First-principles data

| formula | symmetry | system | method | cell volume per atom [Å³/atom] | observed |
|---|---|---|---|---|---|
| cubic WRu2Be | Fm-3m | - | DFT (r2SCAN) | 13.1 | - |
| orthorhombic ScSe5 | Cmcm | - | r2SCAN+rVV10 | 25.7 | - |
| rhombohedral Ba2NiGe | R3m | - | PET-OMat-S (machine-learned potential) | 37.2 | - |
| orthorhombic LiSr3Cd | Cmcm | - | DFT (r2SCAN) | 39.0 | - |
| SrCa5Ga6 | Cmmm | - | DFT (r2SCAN) | 25.1 | - |
| monoclinic CuGaZrTe3 | P2_1/m | - | r2SCAN+rVV10 | 26.5 | - |
| orthorhombic In3AlTe4 | Pmn2_1 | - | r2SCAN+rVV10 | 32.7 | - |
| Pb2MgWO6 | Pa-3 | - | DFT (r2SCAN) | 12.8 | Pb2MgWO6 (Pnma): volume = 12.90 Å³/atom (diffraction) |
| Mg3CdZn3O7 | R3m | - | MACE-MPA-0 (machine-learned potential) | 12.9 | - |
| trigonal V3FeAl2C2 | P3m1 | (0001) plane strained biaxially by +2% | DFT (r2SCAN) | 11.9 | - |
| BaCu4Al8 | I4/mmm | - | r2SCAN+rVV10 | 15.9 | - |
| tetragonal Cs2BaNp2S7 | I4/mmm | - | r2SCAN+rVV10 | 30.8 | - |
| 2H-NbSe2 | P6_3/mmc | ε_[1-100] = +4.5%, uniaxial | HSE06+D3(BJ) | 21.1 | unstrained NbSe2 (P63/mmc): volume = 21.44 Å³/atom (diffraction) |
| hexagonal MnFeGa | P6_3/mmc | - | DFT (r2SCAN) | 13.3 | - |
| rhombohedral LaNiO3 | R-3c | - | DFT (r2SCAN) | 11.3 | volume = 11.30 Å³/atom (diffraction) |
| orthorhombic LaOSe | Cmce | - | DFT (r2SCAN) | 21.0 | - |
| tetragonal Ba2ZrMoO6 | I4/mmm | - | r2SCAN+U | 14.2 | - |
| orthorhombic Sr3PbH2 | Cmcm | - | r2SCAN+rVV10 | 27.0 | - |
| orthorhombic Y6In5Ga | Cmmm | - | DFT (r2SCAN) | 25.9 | - |
| AgPtPS2 | P21/c | - | hybrid DFT (HSE06) | 20.9 | - |
| NbPd3 | P63/mmc | - | DFT (r2SCAN) | 15.3 | NbPd3 (I4/mmm): volume = 14.90 Å³/atom (diffraction) |
| reznitskyite (CaMgVO4F) | - | - | DFT (r2SCAN) | 12.3 | - |
| orthorhombic Sc2MoN4 | Cmcm | - | DFT (r2SCAN) | 11.8 | - |
| cubic TaNbNiAl | F-43m | - | rMS-RPBEl | 15.4 | - |